The element tellurium (Te) has an atomic electron affinity of 1.97 eV.

Osmium (Os) has an atomic electron affinity of 1.08 eV.

The atomic electron affinity of the boron (B) atom is 0.28 eV.

For cerium (Ce), the atomic electron affinity is 0.60 eV.